iron tetranitride (FeN4) in No. 2 by PBEsol+DMFT → electronic heat capacity coefficient 5.795 mJ/(mol K²)
TiW5 in No. 65 by r2SCAN → distance to the convex hull 0.0 meV/atom, E_coh 7.50 eV atom⁻¹, total DOS at the Fermi energy 0.44 per eV per atom, unrenormalised electronic heat capacity coefficient 6.18 mJ/(mol K²), density ρ 16.94 g cm⁻³, spin-orbit-corrected formation energy per atom -0.064 eV atom⁻¹
RuZnSn4 in No. 140 by r2SCAN → distance to the convex hull 32 meV/atom, E_coh 3.54 eV atom⁻¹, total DOS at the Fermi energy 0.24 per eV per atom, unrenormalised electronic heat capacity coefficient 3.36 mJ/(mol K²), density ρ 8.48 g cm⁻³, spin-orbit-corrected formation energy per atom -0.072 eV atom⁻¹
molybdenum phosphide (MoP) in No. 187 by PBEsol+DMFT → electronic heat capacity coefficient 1.992 mJ/(mol K²) [experiment: Sommerfeld coefficient 2.38 mJ/(mol K²) (from the heat capacity, on a single crystal)]
NiSn4 in No. 139 by PBEsol+DMFT → electronic heat capacity coefficient 6.045 mJ/(mol K²)
VWCr2 in No. 225 by PET-OMAD-S (machine-learned potential) → lowest ω_opt(Γ) (< 0 if imaginary) 223.8 cm⁻¹, directionally averaged linear coefficient of thermal expansion (CTE) at room temperature 6.762 ppm/K, average Grüneisen parameter at room temperature 1.680, Cp at room temperature 90.64 J/(mol K), S(298.15 K) 100.96 J/(mol K)
ZrIr3B4 in No. 176 by r2SCAN → isochoric heat capacity CV at T = 50 K 32.0 J/(mol K), isochoric heat capacity CV at T = 100 K 76.8 J/(mol K), isochoric heat capacity CV at T = 200 K 128.8 J/(mol K), isochoric heat capacity CV at T = 298 K 157.6 J/(mol K), isochoric heat capacity CV at T = 600 K 186.4 J/(mol K), isochoric heat capacity CV at T = 1000 K 194.4 J/(mol K)
cubic Laves phase NbCr2 by r2SCAN → distance to the convex hull 151 meV/atom, E_coh 4.32 eV atom⁻¹, total DOS at the Fermi energy 0.99 per eV per atom, unrenormalised electronic heat capacity coefficient 6.99 mJ/(mol K²), density ρ 7.92 g cm⁻³ [experiment: density 7.76 g/cm³]
MnAu8Sc7S16 in No. 12 by r2SCAN, harmonic → ratio of upper to lower edge energy of the lowest-energy phonon gap with the r2SCAN meta-GGA (taken as 1 if gapless) 1.13, r2SCAN-calculated energy of zero-point motion 37.1 meV/atom, phonon entropy at 298 K calculated with r2SCAN 1091 J/(mol K)
K2Pd3Tl in R-3m by r2SCAN → distance to the convex hull 0.0 meV/atom, E_coh 2.87 eV atom⁻¹, total DOS at the Fermi energy 0.27 per eV per atom, unrenormalised electronic heat capacity coefficient 3.78 mJ/(mol K²), density ρ 7.56 g cm⁻³, spin-orbit-corrected formation energy per atom -0.195 eV atom⁻¹
Na3CaFeO4 in P-1 by harmonic phonons in HSE06 (as a correction to r2SCAN's, with PBEsol+U's Born charges) → HSE06 vibrational entropy S_vib at 298 K 209.7 J/(mol K), HSE06 harmonic constant-volume heat capacity CV at 298 K 188.1 J/(mol K), upper-to-lower edge frequency ratio of the lowest phonon band gap (HSE06, 1 if no gap) 1.17, ω_max(Γ) (HSE06, no LO-TO splitting) 670 cm⁻¹, frequency of the most unstable phonon mode in HSE06 (negative, or 0 if all modes are stable) 0 cm⁻¹, lowest zone-center optical phonon frequency (HSE06, imaginary shown as negative) 69 cm⁻¹
V6GaAs in Pm-3 by r2SCAN → distance to the convex hull 26 meV/atom, E_coh 4.59 eV atom⁻¹, total DOS at the Fermi energy 1.28 per eV per atom, unrenormalised electronic heat capacity coefficient 24.08 mJ/(mol K²), density ρ 7.05 g cm⁻³
YFeCo3B in P6/mmm by r2SCAN → distance to the convex hull 74 meV/atom, E_coh 5.11 eV atom⁻¹, total DOS at the Fermi energy 0.69 per eV per atom, unrenormalised electronic heat capacity coefficient 9.72 mJ/(mol K²), density ρ 7.31 g cm⁻³
Ag2AuAsTe4 in No. 10 by r2SCAN+rVV10 → distance to the convex hull 39 meV/atom, E_coh 2.93 eV atom⁻¹, total DOS at the Fermi energy 0.24 per eV per atom, unrenormalised electronic heat capacity coefficient 4.48 mJ/(mol K²), density ρ 8.22 g cm⁻³, spin-orbit-corrected formation energy per atom -0.023 eV atom⁻¹
CaRhBi2(100) surface in No. 129, 9.0 Å film by PBEsol+DMFT → electronic heat capacity coefficient 3.612 mJ/(mol K²)
MgNi2O4 in No. 62 by r2SCAN+U → distance to the convex hull 84 meV/atom, total DOS at the Fermi energy 0.15 per eV per atom, unrenormalised electronic heat capacity coefficient 2.45 mJ/(mol K²), density ρ 5.47 g cm⁻³
NaCl-type thulium phosphide (TmP) by r2SCAN → distance to the convex hull 0.0 meV/atom, total DOS at the Fermi energy 0.08 per eV per atom, unrenormalised electronic heat capacity coefficient 0.36 mJ/(mol K²), density ρ 7.66 g cm⁻³ [experiment: density 7.669 g/cm³ (X-ray)]
ordered inverse spinel manganese orthotitanate (Mn2TiO4) by r2SCAN+U → isochoric heat capacity CV at T = 50 K 17.5 J/(mol K), isochoric heat capacity CV at T = 100 K 54.6 J/(mol K), isochoric heat capacity CV at T = 200 K 110.6 J/(mol K), isochoric heat capacity CV at T = 298 K 137.9 J/(mol K), isochoric heat capacity CV at T = 600 K 163.8 J/(mol K), isochoric heat capacity CV at T = 1000 K 170.8 J/(mol K) [experiment: Mn2TiO4 (phase not stated): heat capacity 144.5 J/(mol K) (300 K)]
Ti3VC2P2 in No. 156 by PBEsol+DMFT → electronic heat capacity coefficient 10.752 mJ/(mol K²)
bulk Cu9Al4 by r2SCAN → relative volume change upon formation from the pure elements -3.79 %, formation enthalpy -289 kJ/mol, energy relative to competing phases -25 kJ/mol, Young modulus 204 GPa, bulk modulus B 147 GPa, G 80 GPa
Mn3GaVSe8 in R3m by r2SCAN → isochoric heat capacity CV at T = 50 K 112 J/(mol K), isochoric heat capacity CV at T = 100 K 221 J/(mol K), isochoric heat capacity CV at T = 200 K 290 J/(mol K), isochoric heat capacity CV at T = 298 K 308 J/(mol K), isochoric heat capacity CV at T = 600 K 320 J/(mol K), isochoric heat capacity CV at T = 1000 K 322 J/(mol K)
Ca2Ni6GaC in No. 166 by PBEsol+DMFT → electronic heat capacity coefficient 8.92 mJ/(mol K²)
trichromium silicide (Cr3Si) in No. 225, +1.6% uniaxial strain along [001], other dimensions held by PBEsol+DMFT → electronic heat capacity coefficient 17.448 mJ/(mol K²)
TiIrAgGa in No. 216 by PBEsol+DMFT → electronic heat capacity coefficient 8.804 mJ/(mol K²)
AgAu10Ga2 in No. 69 by r2SCAN → distance to the convex hull 79 meV/atom, E_coh 3.30 eV atom⁻¹, total DOS at the Fermi energy 0.27 per eV per atom, unrenormalised electronic heat capacity coefficient 8.2 mJ/(mol K²), density ρ 14.96 g cm⁻³, spin-orbit-corrected formation energy per atom -0.012 eV atom⁻¹
Zr2Mn3 in No. 43 by r2SCAN → distance to the convex hull 108 meV/atom, E_coh 4.26 eV atom⁻¹, total DOS at the Fermi energy 0.77 per eV per atom, unrenormalised electronic heat capacity coefficient 9.10 mJ/(mol K²), density ρ 6.40 g cm⁻³
Zr3GeO8 in I-42m by r2SCAN → S_vib(50 K) 8 J/(mol K), S_vib(100 K) 42 J/(mol K), S_vib(200 K) 126 J/(mol K), S_vib(298 K) 204 J/(mol K), S_vib(600 K) 379 J/(mol K), S_vib(1000 K) 524 J/(mol K)
InCo4NiSe8 in No. 216 by PBEsol+DMFT → electronic heat capacity coefficient 17.01 mJ/(mol K²)
Ti2Rh2In in No. 127 by r2SCAN → distance to the convex hull 24 meV/atom, E_coh 5.22 eV atom⁻¹, total DOS at the Fermi energy 0.77 per eV per atom, unrenormalised electronic heat capacity coefficient 9.10 mJ/(mol K²), density ρ 8.50 g cm⁻³
MgNb4Se8 in No. 12 by r2SCAN → distance to the convex hull 58 meV/atom, E_coh 4.72 eV atom⁻¹, total DOS at the Fermi energy 0.04 per eV per atom, unrenormalised electronic heat capacity coefficient 1.2 mJ/(mol K²), density ρ 5.88 g cm⁻³
hexagonal potassium bismuthide (K3Bi) in No. 194 by r2SCAN+rVV10, quasi-harmonic to first order, at constant pressure, with the electrons' part, if any → r2SCAN-calculated heat capacity Cp at room temperature 100.8 J/(mol K)
BaMg2LaFe in No. 123, +2% biaxial strain in the (001) plane by PBEsol+DMFT → electronic heat capacity coefficient 13.555 mJ/(mol K²)